## Ti3YN4 in Pm-3m
GGA-PBEsol results
mean linear thermal expansion coefficient at 300 K: 9.830 10⁻⁶/K
mean Grüneisen parameter at 300 K: 2.345
heat capacity at constant pressure at 300 K: 162.64 J/(mol K)
entropy at 298.15 K: 147.12 J/(mol K)

## AlB2-type TiB2
r²SCAN, harmonic, at constant volume results
harmonic heat capacity at 298 K by r2SCAN: 43.2 J/(mol K)
measured: heat capacity 42.9 J/(mol K) (polycrystal, 296 K, purity > 98%)

## SnPb2SSe2 in I4mm
GGA-PBEsol results
entropy at 298.15 K: 283.98 J/(mol K)

## HfGeSi in Cmcm, element: Ge
PET-OMAD, harmonic (on a structure that the potential relaxed and DFT didn't) results
zero-point energy by a learned potential: 36.5 meV per atom
vibrational entropy at 298 K by a learned potential: 90.9 J/(mol K)
harmonic heat capacity at 298 K by a learned potential: 68.7 J/(mol K)
mean frequency of Ge's vibrations by a learned potential: 167 cm⁻¹
root-mean-square displacement of Ge along one axis at 298 K by a learned potential: 0.073 Å

## Al4Os3Co in Im-3m
PET-OMAD-S (machine-learned potential) results
mean linear thermal expansion coefficient at 300 K: 7.489 10⁻⁶/K
mean Grüneisen parameter at 300 K: 1.776
heat capacity at constant pressure at 300 K: 178.72 J/(mol K)
entropy at 298.15 K: 209.28 J/(mol K)

## TiZrBa2O6 in Fm-3m, element: Ti
PBEsol, harmonic results
zero-point energy by PBEsol: 53.9 meV per atom
vibrational entropy at 298 K by PBEsol: 237 J/(mol K)
harmonic heat capacity at 298 K by PBEsol: 207 J/(mol K)
mean frequency of Ti's vibrations by PBEsol: 288 cm⁻¹
root-mean-square displacement of Ti along one axis at 298 K by PBEsol: 0.064 Å

## FeAsO4 in I41md
a learned potential, harmonic, on a structure that the potential relaxed and DFT didn't results
ratio of the lowest phonon gap's upper edge to its lower (1 if there is no gap) by a learned potential: 1.05
zero-point energy by a learned potential: 80.2 meV per atom
vibrational entropy at 298 K by a learned potential: 88.8 J/(mol K)
measured: FeAsO4 (phase not stated): standard entropy 161.54 J/(mol K) (298 K)

## Zn2TeSe in P-4m2
GGA-PBEsol results
mean linear thermal expansion coefficient at 300 K: 7.817 10⁻⁶/K
mean Grüneisen parameter at 300 K: 0.849
heat capacity at constant pressure at 300 K: 96.08 J/(mol K)
entropy at 298.15 K: 155.00 J/(mol K)

## MgKH3 in Pm-3m
GGA-PBE results
lowest optical phonon at the zone centre (negative if imaginary): 183.6 cm⁻¹
mean linear thermal expansion coefficient at 300 K: 19.43 10⁻⁶/K
mean Grüneisen parameter at 300 K: 1.106
heat capacity at constant pressure at 300 K: 74.05 J/(mol K)
entropy at 298.15 K: 73.55 J/(mol K)

## Nd3Gd(BO3)4 in Pm
r²SCAN, quasi-harmonic to first order, at constant pressure, with the electrons' part, if any results
heat capacity at constant pressure at 300 K by r2SCAN: 340 J/(mol K)

## KCdBi in P4/nmm
GGA-PBEsol results
lowest optical phonon at the zone centre (negative if imaginary): 26.84 cm⁻¹
mean linear thermal expansion coefficient at 300 K: 26.43 10⁻⁶/K
thermal expansion coefficient across the c axis at 300 K: 24.25 10⁻⁶/K
thermal expansion coefficient along the c axis at 300 K: 30.79 10⁻⁶/K
mean Grüneisen parameter at 300 K: 1.375
heat capacity at constant pressure at 300 K: 76.14 J/(mol K)

## Be in P63/mmc
PET-OMAD-S (machine-learned potential) results
lowest optical phonon at the zone centre (negative if imaginary): 466.2 cm⁻¹
mean linear thermal expansion coefficient at 300 K: 12.77 10⁻⁶/K
thermal expansion coefficient across the c axis at 300 K: 13.84 10⁻⁶/K
thermal expansion coefficient along the c axis at 300 K: 10.61 10⁻⁶/K
mean Grüneisen parameter at 300 K: 1.374
heat capacity at constant pressure at 300 K: 15.92 J/(mol K)
measured: linear thermal expansion coefficient 12.3 10⁻⁶/K (273 to 373 K), linear thermal expansion coefficient 12.3 10⁻⁶/K (hcp, in the basal plane, 293 K), linear thermal expansion coefficient 11 10⁻⁶/K (along c, 291 to 593 K, X-ray diffraction), Grüneisen parameter 1.2 (295 K, experimental ambient value of the thermodynamic parameter), heat capacity 16.45 J/(mol K) (standard conditions)